Simulation summary

## ordered Ba0.25Sr0.75S [P4/mmm]
r2SCAN+rVV10 results
energy above hull: 23 meV/atom
cohesive energy: 5.00 eV/atom
density: 3.82 g/cm³

## monoclinic HfO2 [P21/c], (V_{Hf}–Nb_{Hf}) defect complex
DFT-r2SCAN results
remark: the host may rearrange around Nb_Hf–v_Hf(+1); the host may rearrange around Nb_Hf–v_Hf(0); Nb_Hf–v_Hf can rearrange into a lower defect
metastable transition level above valence band (+1/0): 1.02 eV

## CuRh2Al4 [Cmmm]
DFT-PBEsol results
remark: without LO-TO splitting
highest zone-center phonon: 374 cm-1

## Ag1 Ba2 Ga7 [P-4m2]
DFT-r2SCAN results
states at the Fermi level per eV per atom of its element (Ba 5d): 0.36
states at the Fermi level per eV per atom of its element (Ag 4d): 0.074
states at the Fermi level per eV per atom of its element (Ga 4s): 0.041
states at the Fermi level per eV per atom of its element (Ga 4p): 0.30

## melt-quenched amorphous ZrO2-Al2O3-Ta2O5 (molar ratio 63.9:19.7:16.3)
r2SCAN+rVV10 results
remark: a learned potential made the glass
electronic dielectric constant: 4.20
static dielectric constant: 18.2

## orthorhombic MgGeN2 [Pna21], Be_{Ge} center, 1/8 substitution
DFT-PBEsol results
theoretical widest gap near the Fermi level: 2.637 eV
theoretical gap between filled and empty levels: 0.000 eV
measured: MgGeN2 (Pna21): band gap = 4.28 eV (film, optical transmittance)

## Ba2 O1 Se1 [P4/nmm]
r2SCAN+rVV10 results
mean Bader basin volume (Ba): 27.2 Å³
mean Bader basin volume (O): 15.6 Å³
mean Bader basin volume (Se): 46.2 Å³

## SrVTeO6 [P312], at 600 K
DFT-r2SCAN results
frequency below which heat is carried in 100 nm grains (50%): 72 cm-1
frequency below which heat is carried in 100 nm grains (90%): 310 cm-1

## LaPdAu2 [Pmmn]
DFT-r2SCAN results
width of hyperbolic range: 0.00 eV
mean interband ε2 from 800 to 2500 nm: 27

## HfZrCoAs [P21/m]
DFT-r2SCAN results
shear modulus: 85.0 GPa
Young's modulus: 213 GPa
Poisson ratio: 0.25
density: 9.63 g/cm³
hydrostatic bulk modulus: 142 GPa
universal anisotropy index: 0.35

## Ba2 Bi1 Sb2 [Immm]
r2SCAN+rVV10 results
elastic constant (C44): 16.6 GPa
elastic constant (C55): 28.0 GPa
elastic constant (C66): 15.3 GPa

## Cu2 La1 O2 Se2 Y1 [P4mm], electrons
r2SCAN with spin–orbit coupling results
Seebeck coefficient at 600 K (doping 1e+18 per cm³): -460 μV/K
Seebeck coefficient at 600 K (doping 1e+19 per cm³): -270 μV/K
Seebeck coefficient at 600 K (doping 1e+20 per cm³): -135 μV/K
Seebeck coefficient at 600 K (doping 1e+21 per cm³): -90 μV/K

## SrCu2GaSe4 [I-42m]
DFT-r2SCAN results
nearest neighbours (Ga–Se): 2.41 Å
nearest neighbours (Cu–Se): 2.49 Å
nearest neighbours (Sr–Se): 3.13 Å

## film of Ca2Ge (100) on WSe2 (0001)
r2SCAN+rVV10 with HSE06 band edges results
valence offset (film less substrate): 1.31 eV
conduction offset (film less substrate): 0.59 eV

## Nb8 Zr1 [P-31m], (2-1-11) facet
DFT-r2SCAN results
surface energy: 2.07 J/m2

## Al8 Ir2 Si1 [C2/m]
DFT-r2SCAN results
colour CIELAB (L*): 78
colour CIELAB (a*): -1
colour CIELAB (b*): -3
colour CIELAB (C*): 3

## D022 NbAl3 [I4/mmm], biaxial ε∥ = -2.4%, (110) plane
r2SCAN+D3(BJ) results
theoretical band gap: 0.00 eV
measured: unstrained NbAl3 (phase not stated): band gap = 0 eV (metallic, no gap)

## wolframite-type MnMoO4 [P2/c]
r2SCAN+U results
mean Bader basin volume (Mn): 9.6 Å³
mean Bader basin volume (Mo): 8.8 Å³
mean Bader basin volume (O): 12.6 Å³

## ordered GaSe0.5S0.5 [P2/m], sheet, number of layers: 2
r2SCAN+D4 results
cleavage energy: 0.25 J/m2

## Cr2 Li2 Mn1 O24 P6 Ti2 [P-1]
r2SCAN+U results
formation energy: -2.66 eV/atom

## CuCrO4 [Cmcm]
r2SCAN+U results
magnetic moment: 0.00 μB/atom

## orthorhombic SrSnO3 [Pnma], electrons
r2SCAN with spin–orbit coupling results
Seebeck coefficient at 300 K (doping 1e+18 per cm³): -363 μV/K
Seebeck coefficient at 300 K (doping 1e+19 per cm³): -177 μV/K
Seebeck coefficient at 300 K (doping 1e+20 per cm³): -51 μV/K

## Al2 La1 Pd4 Zr1 [P-6m2]
DFT-r2SCAN results
wavelength (dip in reflectance): 660 nm
reflectance (dip in reflectance): 40 %

## Mo1 N2 Ti3 [Imma]
DFT-PBEsol results
lowest optical phonon at the zone centre (negative if imaginary): -47.28 cm⁻¹

## Ga1 P1 [P42/mnm], at T = 600 K
DFT-r2SCAN results
lattice thermal conductivity: 23 W/(m K)
isotopically pure lattice thermal conductivity: 23 W/(m K)
lattice thermal conductivity in 100 nm grains: 9.0 W/(m K)
lattice thermal diffusivity: 12 mm²/s
isochoric heat capacity: 1.87 MJ/(m³ K)
heat capacity weighted anharmonic linewidth percent of frequency: 1.6

## Nb4Se3S [P-6m2], at 5 GPa
DFT-r2SCAN results
remark: without LO-TO splitting
highest zone-center phonon: 383 cm-1

## Au1 Fe4 Nb1 [F-43m], constrained to the ZrFe4Au lattice
HISS results
theoretical band gap: 0.00 eV

## Al9 Co2 [P21/c], (111) facet, terminated by Al over Al and 2 Al
DFT-r2SCAN results
work function: 4.09 eV

## Ba1 Co1 O5 Sm2 [Immm], u: 10.3, double counting: following, bands: pbesol, kelvin: 600
PBEsol+DMFT at 600 K with U = 10.3 eV results
remark: 4f levels left out
magnetic ions' share of the states at the poorer edge of the gap by DMFT, taken as 0 if there is no gap or a wide band sets it: 0.00 %

## Zr3Mn2Ni4 [P-1]
DFT-r2SCAN results
mean Bader charge (Zr): 1.32 e
mean Bader charge (Mn): -0.16 e
mean Bader charge (Ni): -0.91 e

## Al1 Ca2 O1 Sc1 [P4/mmm]
DFT-r2SCAN results
reflectance (450 nm): 45 %
reflectance (550 nm): 51 %
reflectance (633 nm): 55 %
reflectance (650 nm): 55 %

## K2CoI4 [P21/m]
DFT-HSE06 results
theoretical band gap: 3.38 eV